Calculations on K2SiAs2 (Ibam) with r²SCAN+rVV10 yield a phonon cut-off frequency ν_max of 425 cm-1, an average phonon wavenumber of 165 cm-1, a Debye temp. (from avg. phonon frequency) of 317 K, a widest gap in the phonon density of states of 99 cm-1, a zero-point energy of 30.7 meV atom⁻¹ and a constant-volume specific heat capacity at 298 K of 0.453 J/g·K.
Calculations on Ba2AlSbO6 (Fm-3m, no. 225) with r²SCAN yield a phonon cut-off frequency ν_max of 721 cm-1, an average phonon wavenumber of 328 cm-1, a Debye temp. (from avg. phonon frequency) of 629 K, a widest gap in the phonon density of states of 52 cm-1, a zero-point energy of 61.0 meV atom⁻¹ and a constant-volume specific heat capacity at 298 K of 0.383 J/g·K.
With r²SCAN+U, we obtain for Mn(SO2)2(AsF6)2 (Fdd2, no. 43) a phonon cut-off frequency ν_max of 1347 cm-1, an average phonon wavenumber of 353 cm-1, a Debye temp. (from avg. phonon frequency) of 677 K, a widest gap in the phonon density of states of 388 cm-1, a zero-point energy of 65.6 meV atom⁻¹ and a constant-volume specific heat capacity at 298 K of 0.716 J/g·K.
Calculations on K3DySi2O7 (P63/mcm, no. 193) with r²SCAN yield a phonon cut-off frequency ν_max of 1060 cm-1, an average phonon wavenumber of 377 cm-1, a Debye temp. (from avg. phonon frequency) of 722 K, a widest gap in the phonon density of states of 176 cm-1, a zero-point energy of 70.0 meV atom⁻¹ and a constant-volume specific heat capacity at 298 K of 0.540 J/g·K.
With r²SCAN, we obtain for the yttrium ruthenium oxide Y3RuO7 (Amm2, no. 38) a phonon cut-off frequency ν_max of 816 cm-1, an average phonon wavenumber of 337 cm-1, a Debye temp. (from avg. phonon frequency) of 646 K, a widest gap in the phonon density of states of 0 cm-1, a zero-point energy of 62.6 meV atom⁻¹ and a constant-volume specific heat capacity at 298 K of 0.449 J/g·K.
With r²SCAN, we obtain for Zn2SnSiAs4 (I-42m, no. 121) a phonon cut-off frequency ν_max of 413 cm-1, a frequency of the highest longitudinal optical (LO) mode at the Γ point of 413 cm-1, an average phonon wavenumber of 185 cm-1, a Debye temp. (from avg. phonon frequency) of 356 K, a widest gap in the phonon density of states of 106 cm-1 and a zero-point energy of 34.5 meV atom⁻¹.
With r²SCAN+rVV10, we obtain for the calcium gallium aluminum selenide CaGaAlSe4 (P4/nbm, no. 125) a phonon cut-off frequency ν_max of 422 cm-1, a frequency of the highest longitudinal optical (LO) mode at the Γ point of 422 cm-1, an average phonon wavenumber of 171 cm-1, a Debye temp. (from avg. phonon frequency) of 327 K, a widest gap in the phonon density of states of 32 cm-1 and a zero-point energy of 31.7 meV atom⁻¹.
Calculations on Zn2ScSbO6 (R3, no. 146) with r²SCAN yield a phonon cut-off frequency ν_max of 732 cm-1, a frequency of the highest longitudinal optical (LO) mode at the Γ point of 732 cm-1, an average phonon wavenumber of 354 cm-1, a Debye temp. (from avg. phonon frequency) of 679 K, a widest gap in the phonon density of states of 45 cm-1 and a zero-point energy of 65.8 meV atom⁻¹.
With r²SCAN, we obtain for the sodium zinc platinum oxide Na2ZnPt2O6 (C2/m, no. 12) a phonon cut-off frequency ν_max of 633 cm-1, a frequency of the highest longitudinal optical (LO) mode at the Γ point of 633 cm-1, an average phonon wavenumber of 346 cm-1, a Debye temp. (from avg. phonon frequency) of 664 K, a widest gap in the phonon density of states of 53 cm-1 and a zero-point energy of 64.4 meV atom⁻¹.
As measured, LiTaO3 (R3c) has a Debye temperature of 452 K (diffraction, tantalum-rich crystal, X-ray Debye-Waller factor). Calculations on ilmenite-type LiTaO3 with r²SCAN yield a phonon cut-off frequency ν_max of 809 cm-1, a frequency of the highest longitudinal optical (LO) mode at the Γ point of 803 cm-1, an average phonon wavenumber of 366 cm-1, a Debye temp. (from avg. phonon frequency) of 703 K, a widest gap in the phonon density of states of 20 cm-1 and a zero-point energy of 68.1 meV atom⁻¹.
Experimentally, CaPtSi3 (I4mm) has a Debye temperature of 370 K (polycrystal, calorimetric, T^3 term of low-temperature specific heat). With r²SCAN, we obtain for the calcium platinum silicide CaPtSi3 (I4mm, no. 107) a phonon cut-off frequency ν_max of 418 cm-1, an average phonon wavenumber of 219 cm-1, a Debye temp. (from avg. phonon frequency) of 419 K, a widest gap in the phonon density of states of 23 cm-1, a zero-point energy of 40.6 meV atom⁻¹ and a constant-volume specific heat capacity at 298 K of 0.351 J/g·K.
Calculations on the zirconium oxide Zr3O (R32, no. 155) with r²SCAN yield a phonon cut-off frequency ν_max of 437 cm-1, an average phonon wavenumber of 229 cm-1, a Debye temp. (from avg. phonon frequency) of 439 K, a widest gap in the phonon density of states of 132 cm-1, a zero-point energy of 42.6 meV atom⁻¹ and a constant-volume specific heat capacity at 298 K of 0.306 J/g·K.
With r²SCAN+rVV10, we obtain for La2PdS3 (C2/c) a phonon cut-off frequency ν_max of 346 cm-1, a frequency of the highest longitudinal optical (LO) mode at the Γ point of 346 cm-1, an average phonon wavenumber of 167 cm-1, a Debye temp. (from avg. phonon frequency) of 321 K, a widest gap in the phonon density of states of 14 cm-1 and a zero-point energy of 31.1 meV atom⁻¹.
Calculations on Y6WO12 (R-3) with r²SCAN yield a phonon cut-off frequency ν_max of 799 cm-1, an average phonon wavenumber of 336 cm-1, a Debye temp. (from avg. phonon frequency) of 645 K, a widest gap in the phonon density of states of 95 cm-1, a zero-point energy of 62.6 meV atom⁻¹ and a constant-volume specific heat capacity at 298 K of 0.410 J/g·K.
Calculations on the copper beryllium gallium selenide CuBeGaSe3 (Cm, no. 8) with r²SCAN yield a phonon cut-off frequency ν_max of 532 cm-1, a frequency of the highest longitudinal optical (LO) mode at the Γ point of 532 cm-1, an average phonon wavenumber of 207 cm-1, a Debye temp. (from avg. phonon frequency) of 397 K, a widest gap in the phonon density of states of 130 cm-1 and a zero-point energy of 38.5 meV atom⁻¹.
With r²SCAN+rVV10, we obtain for hexagonal Na3Bi (P63/mmc) (remark: may be too low, without LO-TO splitting) a phonon cut-off frequency ν_max of 209 cm-1.